DFT results

Within r²SCAN, NaInW₂O₈ (space group P2/c) is found to have a pressure derivative of the band gap of 17.4 meV/GPa, a computed dE_g/d ln V of -1.60 eV, a computed derivative of the smallest direct gap with respect to ln V of -1.64 eV and a bulk modulus B of 92.1 GPa.

BaZnFeF₇ (space group P2₁/c) was studied in r2SCAN+U, where its pressure derivative of the band gap equals -20.8 meV/GPa, its computed dE_g/d ln V equals 1.34 eV, its computed derivative of the smallest direct gap with respect to ln V equals 1.29 eV, its log-log slope of magnetic moment versus volume equals 0.00 and its bulk modulus B equals 64.6 GPa.

Within r²SCAN, TmVO4 (space group I41/amd) (remark: 4f levels left out) is found to have a pressure derivative of the band gap of 7.1 meV/GPa, a computed dE_g/d ln V of -1.07 eV, a computed derivative of the smallest direct gap with respect to ln V of -1.07 eV and a bulk modulus B of 151 GPa.

Within r2SCAN+rVV10, C₂₂H₂₈Cd₃N₂O₁₄P₂ (space group P1̄) is found to have a pressure derivative of the band gap of -27.7 meV/GPa, a computed dE_g/d ln V of 0.72 eV, a computed derivative of the smallest direct gap with respect to ln V of 0.31 eV and a bulk modulus B of 25.9 GPa.

C₉H₄Ag₂N₂O₃ (space group C2/c) was studied in r2SCAN+rVV10, where its pressure derivative of the band gap equals 76.1 meV/GPa, its computed dE_g/d ln V equals -1.23 eV, its computed derivative of the smallest direct gap with respect to ln V equals -1.02 eV and its bulk modulus B equals 16.2 GPa.

CsCrCl₃ (space group C2/c) was studied in r2SCAN+U+rVV10, where its pressure derivative of the band gap equals -74.9 meV/GPa, its computed dE_g/d ln V equals 1.44 eV, its computed derivative of the smallest direct gap with respect to ln V equals 1.22 eV, its log-log slope of magnetic moment versus volume equals 0.08 and its bulk modulus B equals 19.3 GPa.

C₁₀H₈N₁₄Zn (space group P1̄) was studied in r2SCAN+rVV10, where its pressure derivative of the band gap equals 20.3 meV/GPa, its computed dE_g/d ln V equals -0.31 eV and its bulk modulus B equals 15.4 GPa.

NiCoP4O12 (space group C2/c) was studied in r2SCAN+U, where its pressure derivative of the band gap equals -7.2 meV/GPa, its computed dE_g/d ln V equals 0.50 eV, its computed derivative of the smallest direct gap with respect to ln V equals 0.42 eV, its log-log slope of magnetic moment versus volume equals -0.01 and its bulk modulus B equals 70.0 GPa.

GeTaF₇ (space group P2₁/m) was studied in r2SCAN+rVV10, where its pressure derivative of the band gap equals -40.4 meV/GPa, its computed dE_g/d ln V equals 1.23 eV, its computed derivative of the smallest direct gap with respect to ln V equals 1.07 eV and its bulk modulus B equals 30.3 GPa.

Ba₁₁Nb₆S₂₈ (space group P1) was studied in r2SCAN+rVV10, where its pressure derivative of the band gap equals -40.5 meV/GPa, its computed dE_g/d ln V equals 1.76 eV, its computed derivative of the smallest direct gap with respect to ln V equals 1.43 eV and its bulk modulus B equals 43.5 GPa.

NaEr(PO₄)F (space group C2/m) was studied in r²SCAN (remark: 4f levels left out), where its pressure derivative of the band gap equals 58.3 meV/GPa, its computed dE_g/d ln V equals -7.09 eV, its computed derivative of the smallest direct gap with respect to ln V equals -7.54 eV and its bulk modulus B equals 122 GPa.

Within r2SCAN+U, ZnNi2O4 (space group I41/a) is found to have a pressure derivative of the band gap of 4.2 meV/GPa, a computed dE_g/d ln V of -0.81 eV, a computed derivative of the smallest direct gap with respect to ln V of -1.53 eV, a log-log slope of magnetic moment versus volume of 1.18 and a bulk modulus B of 190 GPa.

ZrPtGe (space group F4̄3m) was studied in r²SCAN, where its pressure derivative of the band gap equals 11.8 meV/GPa, its computed dE_g/d ln V equals -1.85 eV and its bulk modulus B equals 157 GPa.

Within r2SCAN+U, RbFeF₄ (space group P4/mbm) is found to have a pressure derivative of the band gap of -16.0 meV/GPa, a computed dE_g/d ln V of 0.69 eV, a computed derivative of the smallest direct gap with respect to ln V of 0.69 eV, a log-log slope of magnetic moment versus volume of 0.02 and a bulk modulus B of 43.1 GPa.

RbK₂AgO₂ (space group Pnnm) was studied in r²SCAN, where its pressure derivative of the band gap equals 128 meV/GPa, its computed dE_g/d ln V equals -3.09 eV, its computed derivative of the smallest direct gap with respect to ln V equals -3.68 eV and its bulk modulus B equals 24.1 GPa.

RbC₆O₂Br₄ (space group P2₁2₁2₁) was studied in r²SCAN, where its pressure derivative of the band gap equals -35.9 meV/GPa, its computed dE_g/d ln V equals 0.29 eV, its computed derivative of the smallest direct gap with respect to ln V equals 0.83 eV, its log-log slope of magnetic moment versus volume equals 0.04 and its bulk modulus B equals 8.1 GPa.

Within r²SCAN, CaTiO₃ (space group Cmcm) is found to have a pressure derivative of the band gap of 14.2 meV/GPa, a computed dE_g/d ln V of -2.71 eV, a computed derivative of the smallest direct gap with respect to ln V of -2.74 eV and a bulk modulus B of 191 GPa. When CaTiO3 (Pnma) is measured, the bulk modulus is 175 GPa (ultrasonic interferometry).

RbAg₂FeV₂O₈ (space group P3̄) was studied in r2SCAN+U, where its pressure derivative of the band gap equals -6.3 meV/GPa, its computed dE_g/d ln V equals 0.59 eV, its computed derivative of the smallest direct gap with respect to ln V equals 0.67 eV, its log-log slope of magnetic moment versus volume equals 0.05 and its bulk modulus B equals 92.8 GPa.

tetragonal perovskite KMnF₃ (space group I4/mcm) was studied in r2SCAN+U, where its pressure derivative of the band gap equals 1.6 meV/GPa, its computed dE_g/d ln V equals -0.10 eV, its computed derivative of the smallest direct gap with respect to ln V equals -0.41 eV, its log-log slope of magnetic moment versus volume equals 0.06 and its bulk modulus B equals 64.5 GPa. When KMnF3 (cubic perovskite, Pm-3m) is measured, the bulk modulus is 64 GPa (298 K, Murnaghan equation of state fit, X-ray diffraction under pressure).

Na₂ZrSi₄O₁₁ (space group C2/c) was studied in r²SCAN, where its pressure derivative of the band gap equals 41.0 meV/GPa, its computed dE_g/d ln V equals -3.78 eV, its computed derivative of the smallest direct gap with respect to ln V equals -3.68 eV and its bulk modulus B equals 92.0 GPa.

Within r²SCAN, Zn₄B₆O₁₂S (space group I4̄3m) is found to have a pressure derivative of the band gap of 37.5 meV/GPa, a computed dE_g/d ln V of -7.19 eV, a computed derivative of the smallest direct gap with respect to ln V of -7.19 eV and a bulk modulus B of 192 GPa.

BaPdO₃ (space group P6₃cm) was studied in r²SCAN, where its pressure derivative of the band gap equals -5.1 meV/GPa, its computed dE_g/d ln V equals 0.39 eV, its computed derivative of the smallest direct gap with respect to ln V equals -0.71 eV and its bulk modulus B equals 75.3 GPa.

Mn3GeBr8 (space group R-3m) was studied in r2SCAN+U+rVV10, where its pressure derivative of the band gap equals -44.7 meV/GPa, its computed dE_g/d ln V equals 0.86 eV, its computed derivative of the smallest direct gap with respect to ln V equals 1.90 eV, its log-log slope of magnetic moment versus volume equals 0.02 and its bulk modulus B equals 19.3 GPa.

Within r2SCAN+U, MgNiF₅ (space group P2₁/c) is found to have a pressure derivative of the band gap of 10.5 meV/GPa, a computed dE_g/d ln V of -0.72 eV, a computed derivative of the smallest direct gap with respect to ln V of -0.71 eV, a log-log slope of magnetic moment versus volume of 0.38 and a bulk modulus B of 68.4 GPa.